First-principles data

HSE06 run on In3AgAs2Te2 in P-4m2 finished: calculated bandgap = 0.39 eV
r2SCAN run on W5Si3 in I4/mcm finished: calculated bandgap = 0.00 eV; vs experimental value: band gap = 0 eV (a metal, no gap)
HSE06 run on AgCuZnSiTe4 in I-4 finished: calculated bandgap = 1.60 eV
HSE06 run on NiFe7N2 in I4/mmm finished: calculated bandgap = 0.00 eV
r2SCAN run on HgAsP in Pna21 finished: calculated bandgap = 0.89 eV
WC run on ordered CaIn1.5Ga0.5Te4 in Pm, (010) in-plane biaxial strain of +1.2% finished: calculated bandgap = 0.74 eV
GW (G0W0 from r2SCAN) run on WSr2O5 in Pnma finished: calculated bandgap = 4.90 eV; vs experimental value: WSr2O5 (Pna21): band gap = 4.0 eV (powder, UV-vis diffuse reflectance)
HSE06 run on Sn2ScCuS5 in Cmc21 finished: calculated bandgap = 1.00 eV
N12 run on Sn2Ge3Si3 in Pm (remark: doubtful: the gap is so narrow that the bands may be crossed or inverted) finished: calculated bandgap = 0.10 eV
r2SCAN run on Ba2AgBr5 in C2/c, at the lattice parameters of AgPb2Br5 finished: calculated bandgap = 2.85 eV
HSE06 run on MgZn5Se2Te4 in P3m1, +1.2% biaxial strain in the (0001) plane finished: calculated bandgap = 1.69 eV
HSE06 run on ZrSc3Na3S8 in R-3m finished: calculated bandgap = 2.41 eV
HSE06 run on Sn9PbO20 in P2/m finished: calculated bandgap = 2.47 eV
GW (G0W0 from r2SCAN) run on AlSiP3 in Pnma finished: calculated bandgap = 1.00 eV
r2SCAN run on In6Ir4Sr in I-42m finished: calculated bandgap = 0.00 eV
HSE06 run on PtRuMg4Si2 in P-6m2 finished: calculated bandgap = 0.00 eV
HSE06 run on AuRbSe in Cmcm, (001) in-plane biaxial strain of -1% finished: calculated bandgap = 2.71 eV
HSE06 run on monoclinic NaSbS2 in C2/c, geometry optimized with r2SCAN finished: calculated bandgap = 1.58 eV; vs experimental value: optical gap = 1.73 eV (at room temperature, by diffuse reflectance, on a powder)
HSEsol+SOC run on Cr3Si-type PtTi3, +2% (111) biaxial strain, out-of-plane dimension fixed finished: calculated bandgap = 0.00 eV; vs experimental value: unstrained PtTi3 (A15, Pm-3n): band gap = 0 eV (a metal, no gap)
r2SCAN run on PbScRb in P4/nmm finished: calculated bandgap = 0.78 eV
AM05 run on Al3TaTi2 in Cmmm, uniaxial strain ε = -1.2% along [100] finished: calculated bandgap = 0.00 eV
HSE06 run on CoZrSi(100) surface in P4/nmm, film thickness 9.3 Å finished: calculated bandgap = 0.00 eV
r2SCAN0 run on Tb2Ba3P4S16 in Pbcn, geometry optimized with r2SCAN (remark: 4f levels left out) finished: calculated bandgap = 4.32 eV
DD-RSH-CAM run on NaAgIn2S2Te2 in C2 finished: calculated bandgap = 2.08 eV
HSE06 run on HfVI6 in P-31m finished: calculated bandgap = 2.52 eV
BEEF-vdW run on Mn4Ru8SbAs3 in Pm-3m, -2.25% uniaxial strain along [001], other dimensions held finished: calculated bandgap = 0.00 eV
r2SCAN+U run on Ba4Cu3ReO12 in I4/mmm finished: calculated bandgap = 0.00 eV
HSE06 run on UIn3Br7 in P1 finished: calculated bandgap = 1.95 eV
revTPSS run on LuSr2SbO6 in C2/m finished: calculated bandgap = 3.70 eV
HSE06 run on Ga6W8Mo3Te5Se6S17 in P3 finished: calculated bandgap = 0.95 eV
HSE06 run on Ag2LiSbO4 in P2/m finished: calculated bandgap = 1.73 eV
HSE06 run on CrCoS2Br2, 2D sheet, uniaxial ε = -1% along the shortest lattice translation finished: calculated bandgap = 1.40 eV